DFT results

Hg1 Y2 Zn1 in Fm-3m / DFT (LDA) / volume per atom: 22.5 Å³/atom
TaAlRu2 in P4/mmm / DFT-PBEsol / wavenumber of the lowest-lying optical phonon at the Brillouin zone centre (negative if imaginary): 138.0 cm-1 / e-ph resistivity at 300 K (I ∥ ab): 8.183 μΩ-cm / c-axis resistivity due to electron-phonon scattering at 300 K: 25.34 μΩ-cm / λ<sub>ep</sub>: 0.187 / conduction-electron mean free path at 300 K: 34.23 nm
Ga1 N1 Sr1 in P4/nmm / r2SCAN, from the optical spectrum / Drude plasma energy ħω_p: 3.41 eV
Au1 Na1 in R-3m / anisotropic Eliashberg theory in PBEsol / T<sub>c</sub> obtained by solving the anisotropic Eliashberg equations: 0.0 K
Ta1 Te6 W2 in Cm, wavelength: 633, thickness: 10 / DFT-r2SCAN / lowest plasma energy E<sub>p</sub> over electric-field directions: 0.58 eV / spectral width of the transparent region above the lowest plasmon frequency: 0.32 eV / reflectivity at 633 nm: 41 % / −ε<sub>1</sub>/ε<sub>2</sub> at 633 nm: 0.00 / L*: 72 / redness (a*): -3
lanarkite-type Pb<sub>2</sub>MoO<sub>5</sub> / G0W0 with spin-orbit coupling / theoretical band gap: 4.46 eV; vs observed: band gap = 4.25 eV (single crystal, optical absorption edge)
La2H5 in R-3m / r2SCAN+rVV10, from the Fermi surface / average plasma frequency: 2.82 eV
Au3NbTe4 in P-43m, temperature: 300, carriers: electrons, doping: 19 / DFT-r2SCAN / second-best-axis μ<sub>n</sub> at 300 K computed with AMSET: 36 cm2/V·s / relative contribution of polar optical phonons to electron scattering in the pure crystal at 300 K: 82 % / intrinsic electron–polar-phonon scattering rate at 300 K: 31.7 per ps / electron mobility at n = 10¹⁹ cm⁻³ and 300 K (AMSET): 22 cm2/V·s / AMSET n-type conductivity at 300 K for n = 10¹⁹ cm⁻³: 35 S/cm / electron deformation potential: 1.5 eV
La1 O1 Se1 Tl1 in P-3m1 / DFT-r2SCAN / volume per atom: 25.7 Å³/atom
Mg1 O1 in Fm-3m, +3% (111) biaxial strain / DFT-PBE / ε(0): 13.4; vs observed: unstrained Mg1 O1 (cubic, Fm-3m): static permittivity = 9.6
La1 Lu1 O3 in P2<sub>1</sub>/m, (0 1 0) surface, film thickness 7.5 Å / HSE06@PBE / E<sub>vac</sub> − E<sub>VBM</sub>: 5.72 eV
Cd1 I4 Zn1 in Pm / r2SCAN+rVV10 / crystallographic density D<sub>x</sub>: 5.31 g/cm3 / E<sub>hull</sub> (compound itself excluded from the hull): 50 meV per atom / cohesive energy (E<sub>coh</sub>): 2.11 eV/atom
Ir1 Sc1 Si1 in Pnma / r2SCAN, for the best-conducting or the mean polarisation / ħω_p of the lowest plasmon (most conductive polarisation or polarisation average): 19.68 eV
C3 Hf1 Zr2 in I4/mmm, fixed HfTa<sub>2</sub>C<sub>3</sub> cell / DFT (LDA) / average DOS within approximately ±0.2 eV of the Fermi level: 0.127 states/eV per atom
Co1 Ni1 Si6 Ti1 in I4mm / PET-OMat-S (machine-learned potential) / second-order elastic constant C<sub>44</sub>: 92.34 GPa / VRH Poisson's ratio: 0.284 / aggregate compressional wave velocity V<sub>P</sub>: 7.313 km s⁻¹ / v<sub>t</sub> (polycrystal): 4.019 km s⁻¹ / θ<sub>D</sub> from elastic constants: 550.2 K
Br1 Cl2 O3 Y3 in Cmme / DFT-r2SCAN / high-frequency dielectric constant ε<sub>∞</sub> (r2SCAN): 3.86
rock-salt TaC in Fm-3m, +1% biaxial strain in the (001) plane, other dimensions held / DFT-PBEsol / wavenumber of the lowest-lying optical phonon at the Brillouin zone centre (negative if imaginary): 530.0 cm-1 / e-ph resistivity at 300 K (I ∥ ab): 17.85 μΩ-cm / c-axis resistivity due to electron-phonon scattering at 300 K: 15.47 μΩ-cm / λ<sub>ep</sub>: 0.824 / conduction-electron mean free path at 300 K: 4.251 nm; vs observed: unstrained TaC (Fm-3m): electron–phonon coupling constant = 0.62; unstrained TaC (cubic (A1), Fm-3m): resistivity = 25 μΩ cm; unstrained TaC (cubic face-centered, Fm-3m): resistivity = 24 μΩ cm
Cu1 La2 O4 in Cmce, double counting: following, kelvin: 600 / PBEsol+DMFT at 600 K / share of the density of states projected onto magnetic ions at the poorer gap edge in dynamical mean-field theory (0 if there is no gap or a wide band sets it): 70 %
Au1 Bi1 O3 in Pnma / DFT-r2SCAN / theoretical band gap: 0.46 eV
Fe2Mo3O8 in P63mc / r2SCAN+U / crystallographic density D<sub>x</sub>: 5.98 g/cm3 / E<sub>hull</sub> (compound itself excluded from the hull): 94 meV per atom; vs observed: density = 5.96 g/cm³ (kamiokite, measured specific gravity)
rock salt HfC, sheared by +1.5% between the [001] and [110] axes / DFT-r2SCAN / wavenumber of the lowest-lying optical phonon at the Brillouin zone centre (negative if imaginary): 415.2 cm-1
BaBeAlI7 in P1 / an optimally tuned hybrid (PBE-based) / tuned fraction of short-range exact exchange: 48.5 % / spread of the Wannier function used for tuning: 2.34 Å²
F1 O1 Rh1 in P6<sub>3</sub>mc / optB86b-vdW / total magnetic moment per atom: 0.00 μB per atom
N1 Na3 in Pm-3m / B3LYP / volume per atom: 26.1 Å³/atom; vs observed: volume = 26.37 Å³/atom (293 K, diffraction)